{"formula": "ZrTiN2", "sg": "P4/mmm", "case": "dilute P solute", "xc": "r2SCAN", "remark": "it replaces N", "E_sol at the solubility limit [eV]": 2.18, "ΔV [Å³ per solute atom]": 11.8}
{"formula": "C20H12CuN2O4", "sg": "P21/c", "xc": "r2SCAN+rVV10", "average volume per atom [Å3/atom]": 11.0}
{"formula": "BaSrTeSe", "sg": "#160", "case": "evaluated at temperature T = 600 K", "xc": "r2SCAN+rVV10", "κ_lat [W m⁻¹ K⁻¹]": 2.4, "isotopically pure lattice thermal conductivity [W m⁻¹ K⁻¹]": 2.4, "lattice thermal conductivity at a crystallite size of 100 nm [W m⁻¹ K⁻¹]": 1.9, "lattice component of thermal diffusivity [mm²/s]": 2.1, "volumetric heat capacity at constant volume [MJ/(m³ K)]": 1.13, "heat-capacity-weighted relative anharmonic linewidth (% of phonon frequency)": 2.6}
{"formula": "AgCd(SO4)2", "sg": "C2/m", "xc": "r2SCAN", "largest spin magnetic moment in an atom-centered sphere [μ_B]": 0.45}
{"formula": "MgGeAs2", "sg": "I-42d", "case": "at 3 GPa", "xc": "GLLB-SC", "calculated direct band gap [eV]": 1.917}
{"formula": "Ca₂Pt₄AgGa₃", "sg": "#115", "xc": "r2SCAN", "product of resistivity and electron mean free path along the least favourable axis [×10⁻¹⁶ Ω m²]": 18.1}
{"formula": "Cs2ZnSnTe4", "sg": "C2/c", "case": "(001) surface", "xc": "r2SCAN+rVV10", "surface energy [J/m²]": 0.21}
{"formula": "SmPd2Al3", "sg": "P6/mmm", "xc": "r2SCAN", "frequency of the most intense Raman mode [1/cm]": 127}
{"formula": "monoclinic NbAs₂(001) grown on cubic InP(110)", "xc": "r2SCAN+rVV10", "shortest film–substrate distance [Å]": 2.47, "dipole potential step across the interface [eV]": -0.869}
{"formula": "Ag₂CdSnSe₄", "sg": "#6", "xc": "r2SCAN+rVV10", "Sn 5p orbital occupancy per atom": 2.0, "Se 4p orbital occupancy per atom": 4.8, "E_F-referenced center of mass of the occupied Se 4p partial DOS [eV]": -2.97}
{"formula": "PdCuAuAl", "sg": "F-43m", "xc": "r2SCAN", "elastic stiffness C11 [GPa]": 171, "elastic stiffness C12 [GPa]": 164, "elastic stiffness C44 [GPa]": 81.6}
{"formula": "orthorhombic LiMnO₂", "experiment": "Néel temperature = 261.5 K (by neutron diffraction, on a powder)", "xc": "r2SCAN", "antiferromagnetic ordering temperature [K]": 220, "T_MFA [K]": 436, "θ_CW [K]": -478, "magnon bandwidth [meV]": 62}